WGe2 (MoSi2 type, I4/mmm, Z = 2, W-rich limit of homogeneity range, quenched from 77 kbar synthesis, X-ray powder diffraction) was studied experimentally, and its conventional cell volume equals 92.16 Å³.

As measured, BaH2N2O5 (P61, Z = 6, diffraction) is found to have a conventional cell volume of 774.3 Å³.

As measured, NiP4O11 (P21/c, Z = 4, 299 K, diffraction) is found to have a conventional cell volume of 822.5 Å³.

As measured, SmAl3Pb2O8 (Pn-3m, 56 atoms per cell, diffraction) is found to have a conventional cell volume of 852.3 Å³.

PuRu2 (C15 Cu2Mg type, Fd-3m, 24 atoms per cell) was studied experimentally, and its conventional cell volume equals 417.5 Å³.

As measured, W (β, Pm-3n, 8 atoms per cell) is found to have a conventional cell volume of 128.6 Å³.

LiO (P63/mmc, 8 atoms per cell, diffraction) was studied experimentally, and its conventional cell volume equals 67.79 Å³.

MnTiO3 (II, R3c, hexagonal axes, Z = 6, 298 K) was studied experimentally, and its conventional cell volume equals 321.4 Å³.

As measured, H8OsC6N4Cl4 (P-1, 23 atoms per cell, 100 K, diffraction) is found to have a conventional cell volume of 286.4 Å³.

As measured, PuP (rock-salt, Fm-3m, Z = 4, 300 K) is found to have a conventional cell volume of 181.3 Å³.

As measured, NdB3O6 (C2/c, Z = 4, diffraction) is found to have a conventional cell volume of 407.2 Å³.

DyZn (CsCl type, Pm-3m, Z = 1) was studied experimentally, and its conventional cell volume equals 45.23 Å³.

CaNiGeH (P4/nmm, Z = 2, diffraction) was studied experimentally, and its conventional cell volume equals 124.1 Å³.

As measured, Al2Te3BrO9 (Pca21, Z = 4, 100 K, diffraction) is found to have a conventional cell volume of 891 Å³.

CuSO4 (Pnma, 24 atoms per cell, diffraction) was studied experimentally, and its conventional cell volume equals 272.7 Å³.

NaIO4 (scheelite, I41/a, Z = 4, 393 K, X-ray powder diffraction) was studied experimentally, and its conventional cell volume equals 345.6 Å³.

As measured, Eu5Sn3S12 (Pmc21, Z = 2, diffraction) is found to have a conventional cell volume of 913.1 Å³.

As measured, AuZn (CsCl type (B2), Pm-3m, 2 atoms per cell) is found to have a conventional cell volume of 31.32 Å³.

Sc2CuRh5B2 (P4/mbm, Z = 2, 298 K) was studied experimentally, and its conventional cell volume equals 260.1 Å³.

As measured, MgSiO3 (akimotoite (ilmenite type), R-3, hexagonal axes, Z = 6, 298 K, X-ray diffraction) is found to have a conventional cell volume of 263.6 Å³.

KIn6Au4 (P-6m2, Z = 1, 293 K, diffraction) was studied experimentally, and its conventional cell volume equals 249.7 Å³.

As measured, RhSeCl (P63mc, 6 atoms per cell, X-ray diffraction) is found to have a conventional cell volume of 122 Å³.

SiO2 (quartz (low, below 573 C), P3121, Z = 3) was studied experimentally, and its conventional cell volume equals 113 Å³.

MgO (periclase, Fm-3m, 8 atoms per cell, powder, from sulfate calcined at 1200-1500 C, 30 nm crystallites) was studied experimentally, and its conventional cell volume equals 74.67 Å³.

As measured, U3Si (tetragonal, I4/mcm, 16 atoms per cell, X-ray diffraction) is found to have a conventional cell volume of 316.3 Å³.

Na2S (antifluorite, Fm-3m, Z = 4) was studied experimentally, and its conventional cell volume equals 279.6 Å³.

SrAl2O4 (hexagonal, P63, Z = 6, high-temperature polymorph) was studied experimentally, and its conventional cell volume equals 586.4 Å³.

ZrCu (Pm-3m, Z = 1, reference value quoted for comparison with XRD) was studied experimentally, and its conventional cell volume equals 34.52 Å³.

Cu2ZnGeTe4 (stannite, I-42m, 16 atoms per cell, 300 K) was studied experimentally, and its conventional cell volume equals 424.5 Å³.

As measured, Cu3Bi(SeO3)2O2Br (orthorhombic Pmmn, Pmmn, Z = 2, 10 K, synchrotron powder XRD) is found to have a conventional cell volume of 445.5 Å³.

As measured, PrCuSi (P63/mmc, 6 atoms per cell, 300 K, neutron powder diffraction) is found to have a conventional cell volume of 122 Å³.

As measured, XeF2 (body-centered tetragonal, I4/mmm, 6 atoms per cell) is found to have a conventional cell volume of 130.5 Å³.